Calculated properties

GFN1-xTB (tight binding) predicts that zinc-blende GaAs (F-43m) (+2.4% uniaxial strain along [110], other dimensions held) has an elastic strain energy of 4.153 meV atom⁻¹ and an axial stress under uniaxial loading (tensile positive) of 2.228 GPa.
r2SCAN meta-GGA gives trigonal Ra2NiPt (P-3m1) a volume per atom of 31 Å^3/atom.
HSE06, with the vacuum from r2SCAN+rVV10 gives the (110) surface of CuInTe2 (I-42d) (against: TiO2) a surface ionization energy (HSE06) of 5.14 eV and a surface EA (HSE06) of 4.12 eV.
LAK predicts that zinc-blende aluminium phosphide (-1% uniaxial deformation along [111]) has an elastic strain energy of 1.123 meV atom⁻¹ and an axial stress under uniaxial loading (tensile positive) of -1.723 GPa.
rev-vdW-DF2 predicts that hexagonal tungsten carbide (P-6m2) (under +1.2% shear between [1-100] and [11-20]) has a minimum optical phonon frequency ω_min at the Γ point (imaginary modes negative) of 586.3 cm^-1.
r2SCAN meta-GGA gives hexagonal PbNbS2 (P6_3/mmc) a density of 6.87 g/cm3, a formation energy ΔEcp relative to the most competing phases of -21 meV atom⁻¹, an energy of cohesion of 4.84 eV/atom and a Fermi-level density of states of 0.30 per eV per atom.
r2SCAN meta-GGA gives rhombohedral LaThN2 (R-3m) a volume per atom of 18 Å^3/atom.
DFT (PBE) predicts that trigonal BV2 (P-3m1) (constrained to the CV2 lattice) has a near-Fermi-level density of states (DOS, window half-width ≈ 0.2 eV) of 0.714 states/eV per atom and an average Fermi velocity of 3.273 10⁵ m/s.
r2SCAN meta-GGA gives tetragonal LaIrP (I4_1md) a density of 9.71 g/cm3, a formation energy ΔEcp relative to the most competing phases of 36 meV atom⁻¹, an energy of cohesion of 6.14 eV/atom and a Fermi-level density of states of 0.53 per eV per atom.
DD-r2SCANH gives tetragonal MgF2·4H2O (I4/m) a calculated bandgap energy of 10.9 eV.
DFT (PBEsol) gives CsCl-type TiRu (+3% isotropic strain within the (110) plane) a calculated bandgap energy of 0.0 eV. When unstrained TiRu (B2, Pm-3m) is measured, the band gap is 0 eV (a metal, no gap).
BLYP predicts that A15 V3Si (Pm-3n) has a volume per atom of 13 Å^3/atom. Experiment gives it a volume of 13.24 Å³/atom (diffraction).
PBEsol+D3(BJ) gives antifluorite rubidium telluride a volume per atom of 47 Å^3/atom.
r2SCAN meta-GGA predicts that orthorhombic KBePO4 (potassium beryllium phosphate) (Pna2_1) has a density of 2.72 g/cm3, a formation energy ΔEcp relative to the most competing phases of -85 meV atom⁻¹ and an energy of cohesion of 5.47 eV/atom.
G0W0 with the Bethe-Salpeter equation (from r2SCAN) predicts that triclinic K2Mo4O13 has a calculated optical gap E_opt from G_0W_0 plus the Bethe-Salpeter equation of 3.59 eV, a lowest G₀W₀-BSE excitation energy at Q = 0 of 3.65 eV and a calculated Eb of the optical-gap exciton of 1.77 eV.
DFT (PBE) gives CsCd(NO2)3 (R3) an E_f of -0.7 eV/atom.
r2SCAN+D4 gives GeSbH4Cl3 (R3m) a calculated minimum direct energy gap of 3.52 eV.
HSE06 hybrid DFT predicts that tetragonal BaSm2PdO5 (P4/mbm) (remark: 4f levels left out) has a calculated minimum direct energy gap of 4.13 eV.
DFT-LDA gives rhombohedral NbTiN2 (R3m) a near-Fermi-level density of states (DOS, window half-width ≈ 0.2 eV) of 0.537 states/eV per atom and an average Fermi velocity of 4.226 10⁵ m/s.
r2SCAN meta-GGA gives monoclinic KNaAl2O(BO3)2 (C2) a static k value of 7.
DFT (PBEsol) predicts that C15 LaRu2 (Fd-3m) has a minimum optical phonon frequency ω_min at the Γ point (imaginary modes negative) of -51.56 cm^-1.
HSE06+D3 gives FrAlHBr3 (P21/c) a volume per atom of 32 Å^3/atom.
a learned potential, quasi-harmonic to first order, on a structure that the potential relaxed and DFT didn't predicts that rhombohedral Pr2MgAu5Zn2 (R-3m) has an average linear thermal expansion coefficient at room temperature (machine-learning potential) of 16.0 10⁻⁶/K, a mean linear thermal expansion coefficient from 300 to 1000 K predicted by a machine-learning potential of 16.2 10⁻⁶/K, a Grüneisen parameter γ at room temperature (MLIP) of 2.33, a thermal pressure coefficient αK_T at room temperature (MLIP) of 4.66 MPa/K, an αa(300 K) from a machine-learned interatomic potential of 16.4 10⁻⁶/K and an αb (300 K, MLIP) of 16.4 10⁻⁶/K.
DFT-LDA predicts that face-centered cubic rhenium (remark: doubtful) has a second-order elastic constant C44 of 247.1 GPa.
r2SCAN meta-GGA gives rhombohedral ThTi2N4 (R-3m) a magnetic moment of 0.0 μB per atom.
r2SCAN meta-GGA gives tetragonal Ti2NbH2 (I4/mmm) a density of 5.64 g/cm3, an energy of cohesion of 4.33 eV/atom and a Fermi-level density of states of 0.977 per eV per atom.
HSE06 hybrid DFT predicts that triclinic ScCr3Se4S2 (P-1) has a magnetic moment of 0.9 μB per atom.
a learned potential, quasi-harmonic to first order, on a structure that the potential relaxed and DFT didn't gives Zr3Nb2AlSn3 (P63/mcm) a MLIP-predicted c-axis CTE at room temperature of 8.8 10⁻⁶/K.
r2SCAN+rVV10 gives RaHI (P4/nmm) a magnetic moment of 0.0 μB per atom.
PET-OMAD-S (machine-learned potential) gives SnGe2N4 (Imma) (+2% biaxial strain in the (001) plane, other dimensions held) an elastic strain energy of 11.78 meV atom⁻¹ and an average in-plane stress (tensile positive) of 8.315 GPa.
r2SCAN meta-GGA predicts that orthorhombic Ca2Ir2Ge (Immm) has a density of 8.75 g/cm3, a formation energy ΔEcp relative to the most competing phases of 73 meV atom⁻¹, an energy of cohesion of 5.10 eV/atom and a Fermi-level density of states of 0.53 per eV per atom.
PET-OMat-S (machine-learned potential) predicts that hexagonal ordered Si0.5Sn0.5 (P-6m2) (under biaxial strain of +2.25% in the (0001) plane, other dimensions fixed) has an elastic strain energy of 11.48 meV atom⁻¹ and an average in-plane stress (tensile positive) of 2.799 GPa.